As measured, Sb2Se3 (Pnma) has a bulk modulus of 30 GPa (powder, pressure-volume equation of state). With r²SCAN+D4, we obtain for Sb2Se3 (P21/c) a K$_0$ of 18 GPa.
With r²SCAN+rVV10 with HSE06 band edges, we obtain for the rhombohedral LaAlO$_3$(10$\bar{1}$4)/CaF$_2$(110) interface a valence band discontinuity ΔE$_v$ (positive if higher in the film) of 2.93 eV and a conduction band discontinuity ΔE$_c$ (positive if higher in the film) of -1.31 eV.